Q: What does r2SCAN+rVV10 give for C8H10N8O2 [P21/c]?
A: The calculated bandgap is 3.18 eV.

Task: estimate the HSE06 hybrid DFT result for Cd2O(OH)2 [P-3m1, trigonal].
Answer: calculated bandgap 2.24 eV

Q: What does HSE06 hybrid DFT give for Sr2ScCrAsO3 [P4/nmm, tetragonal]?
A: The calculated bandgap is 0.00 eV.

Task: estimate the r2SCAN meta-GGA result for YAgAl2 [Cmcm, orthorhombic].
Answer: calculated bandgap 0.00 eV

Task: estimate the HSE06 hybrid DFT result for SnMoSe4 [Cm, monoclinic] (external pressure of 8 GPa).
Answer: calculated bandgap 0.00 eV

Q: What does M08-HX give for Cd2Zn2Se3Te [Pm, monoclinic] ([001]–[010] shear strain: +6.75%)?
A: The calculated bandgap is 4.07 eV.

Task: estimate the r2SCANh result for SrTiN2 [P4/nmm, tetragonal].
Answer: calculated bandgap 1.86 eV
In the lab, it shows a band gap of 1.63 eV (polycrystal, optical absorption edge).

Q: What does HSE06 hybrid DFT give for TlCoCl3 [Pbca, orthorhombic]?
A: The calculated bandgap is 4.16 eV.